With r2SCAN+rVV10, we obtain for AgTe2 (space group Pa-3) a bare conduction-electron plasma energy E_p of 3.49 eV, a lowest plasmon excitation energy of 15.77 eV, a solar absorptance at zero transmittance of 56 %, a fraction of daylight transmitted by a 10-nm-thick film of 34 % and a mean ε2 over 800–2500 nm (interband only, no Drude term) of 14.
Calculations on Ba2TeSe (space group R-3m) (at 600 K) with r2SCAN+rVV10 yield a median phonon MFP for thermal transport of 13 nm, a median group speed of heat-conducting phonon modes of 1.7 km/s and a median lifetime of heat-carrying phonons of 7.1 ps.
With hybrid DFT (HSE06), we obtain for InBrF2 (space group C2/m) a calculated band gap of 4.14 eV.
With DFT (r2SCAN), we obtain for electron self-trapping in pyrochlore La2Zr2O7 (remark: the carrier may be free) a polaron binding energy of 0.85 eV, an energy level below the conduction band minimum of 2.16 eV, a strain energy of the distorted lattice of 1.31 eV and a migration barrier of 0.31 eV.
With DFT (r2SCAN), we obtain for Ta6Nb5W (space group Immm) a volume of 17.8 A^3/atom.
With hybrid DFT (HSE06), we obtain for CaMgLa2 (space group Fm-3m) (remark: without LO-TO splitting) a highest-frequency Γ mode without LO–TO splitting of 176 cm⁻¹.
With OFR2, we obtain for PdPt2Bi2 (space group R-3m) (+1% biaxial strain in the (0001) plane) a volume of 21.2 A^3/atom.
With DFT (r2SCAN), we obtain for a randomly substituted solid solution of Gd0.25Y1.75WO6 (space group P212121) an average sphere-integrated spin moment magnitude per Gd atom of 6.85 Bohr magnetons.
With OFR2, we obtain for MgAg2SnS4 (space group P-42m) a calculated band gap of 0.62 eV.
Calculations on SrInTaO5 (space group C2/c) with DFT (r2SCAN) yield an electron DOS effective mass of 0.48 m_e, a conduction-band effective DOS at 300 K of 8.3e+18 cm^-3, an energy separation to the next conduction band of 0.90 eV, a hole effective mass m_h* of 2.9 m_e, a hole DOS mass m_dh of 5.1 m_e and an effective density of states in the valence band at 300 K of 2.9e+20 cm^-3.
Calculations on AgBi2Cl8 (space group P-1) with r2SCAN+rVV10 yield a C24 of 2.8 GPa, a C25 of 2.7 GPa, a C26 of -0.9 GPa, a C34 of -1.1 GPa, a C35 of 7.4 GPa and a C36 of 0.5 GPa.
Calculations on TiIr4Zn2Sn (space group P4/mmm) with DFT (r2SCAN) yield a titanium 3d occupation number per atom of 2.8, an occupied Ti 3d band centre relative to E_F of -3.25 eV, an iridium 5d occupation number per atom of 8.3, an occupied Ir 5d band centre relative to E_F of -3.23 eV, a zinc 3d occupation number per atom of 10 and an occupied Zn 3d band centre relative to E_F of -7.61 eV.
Calculations on Y2MgHfO6 (space group R3) with DFT (r2SCAN) yield an abs(C_Q) for Hf of 660 MHz and a position of the highest-frequency peak in the hafnium NQR spectrum of 141 MHz.
Calculations on CsNbS3 (space group P21/m) with r2SCAN+rVV10 yield an electron DOS effective mass of 1.4 m_e, a conduction-band effective DOS at 300 K of 4.3e+19 cm^-3, an energy separation to the next conduction band of 0.98 eV, a hole effective mass m_h* of 1.0 m_e, a hole DOS mass m_dh of 2.0 m_e and an effective density of states in the valence band at 300 K of 7.3e+19 cm^-3.
In experiments on MnSb2 (Pnnm), the ordered moment is 2.7 μB (for Mn, 4 K, powder neutron diffraction). With hybrid DFT (HSE06), we obtain for MnSb2 (space group I4/mcm) a density of states within about 0.2 eV of the Fermi energy of 0.370 states/eV per atom and a largest atomic spin magnetic moment of 4.333 Bohr magnetons.
Calculations on Rh5Ir7 (space group C2/m) with DFT (r2SCAN) yield a volume-normalised absorption cross-section of a small spherical particle in water over 400–700 nm of 6.9 μm²/μm³ and a volume-normalised absorption cross-section of a small spherical particle in water over 700–1350 nm of 1.6 μm²/μm³.
Calculations on Sc2AsSb (space group P4/mmm) with DFT-PBEsol yield a bulk elastic modulus of 81 GPa.
Calculations on InTlCl6 (space group R-3) with DFT-PBEsol yield a heat of formation of -0.90 eV atom⁻¹.
With r2SCAN+rVV10, we obtain for Sc6CrS8 (space group I4/mmm) a volume of 18.4 A^3/atom.
Calculations on wolframite-type NaScW2O8 (no spin) with DFT (r2SCAN) yield a heat of formation of -2.68 eV atom⁻¹.
Calculations on hydrogen at an interstitial site (H_{i}) in Sr3Ga2O6 (space group I4/mmm) with r2SCAN with HSE06 band edges yield a (+/-) defect level above the top of the valence band of 1.98 eV and a (+/-) defect level below the bottom of the conduction band of 0.87 eV.
With DFT (r2SCAN), we obtain for a-W0.67P0.05N0.28 (remark: a learned potential made the glass; this method failed its lab check) a thermal conductivity at 300 K of 4.06 W/m·K, a κ_el(300 K) of 3.54 W/m·K and a vibrational contribution to the thermal conductivity at 300 K of 0.52 W/m·K.
With r2SCAN + SOC, we obtain for hole carriers in Ag3SbSe2S2 (space group C2) (remark: The undoped crystal's own electrons and holes change the coefficient by 10 μV/K or more up to 10¹⁸ per cm³ at 600 K and up to 10¹⁹ at 900 K, and the second set's often at heavier doping and lower temperature too. Those values, of which some even have their sign reversed, hang on the gap, and on giving electrons and holes the same relaxation time. r2SCAN usually makes a gap too narrow. HSE06 gives these bands a gap of 1.07 eV) a Seebeck coefficient α for a doping density of 1e+18/cm³ at 300 K of 448 μV/K, a Seebeck coefficient α for a doping density of 1e+19/cm³ at 300 K of 257 μV/K, a Seebeck coefficient α for a doping density of 1e+20/cm³ at 300 K of 119 μV/K and a Seebeck coefficient α for a doping density of 1e+21/cm³ at 300 K of 77 μV/K.
With r2SCAN+rVV10, we obtain for Mg3HgSe4 (space group P-43m) a bulk elastic modulus of 51 GPa.